Computed values

According to HSE06 hybrid DFT, Al2SiO2N2 in P2_1/m has a calculated band gap of 3.95 eV. In the lab, Al2SiO2N2 (beta-sialon, P63/m) shows a band gap of 5.0 eV (ceramic).
At the r2SCAN meta-GGA level, cubic antiperovskite Mn3AgN shows a formation energy of -0.32 eV/atom.
At the HSE06 hybrid DFT level, the (010) face of ordered Al0.75In0.25N in Cm (6.4 Å film) shows a calculated smallest direct gap of 2.905 eV.
At the r²SCAN+rVV10 level, Ba3MoN3 in P63/m shows a density of 5.43 g/cm³, an energy above competing phases of 17 meV/atom and a states at Fermi level of 0.14 per eV per atom.